Computed values

Q: What does r2SCAN meta-GGA give for HfFe2Si2 (I4/mmm)?
A: The total magnetic moment per atom is 0.00 Bohr magnetons per atom.

Q: What does r2SCAN meta-GGA give for rhombohedral KIO3 (R3m)?
A: The volume is 17.9 Å³ per atom.
Measurements on KIO3 (P1) find a volume of 17.76 Å³/atom (diffraction).

Task: estimate the r2SCAN meta-GGA result for MnU2O2Se3 (I4/mmm).
Answer: theoretical density 8.62 g/cm^3, E_coh per atom 5.65 eV atom⁻¹ and N(EF) 0.43 per eV per atom

Q: What does mBJ give for Zr3Rh2IrBi3 (Imm2)?
A: The calculated TB-mBJ direct–fundamental bandgap difference ΔEg is 0.04 eV.

Q: What does r2SCAN meta-GGA give for Li2MnN2 (Ibam)?
A: The theoretical density is 3.21 g/cm^3 and the signed distance to the hull of all other phases (positive above) is -10 meV per atom.

Q: What does r2SCAN meta-GGA give for Rb5Nb4VO15 (P1)?
A: The E_form is -2.65 eV atom⁻¹.

Task: estimate the r2SCAN meta-GGA result for caesium lithium molybdate (F-43m).
Answer: theoretical density 3.34 g/cm^3, signed distance to the hull of all other phases (positive above) 7 meV per atom and E_coh per atom 5.07 eV atom⁻¹

Q: What does r2SCAN meta-GGA give for L12 ScIn3?
A: The theoretical density is 7.14 g/cm^3, the signed distance to the hull of all other phases (positive above) is -18 meV per atom, the E_coh per atom is 3.20 eV atom⁻¹ and the N(EF) is 0.52 per eV per atom.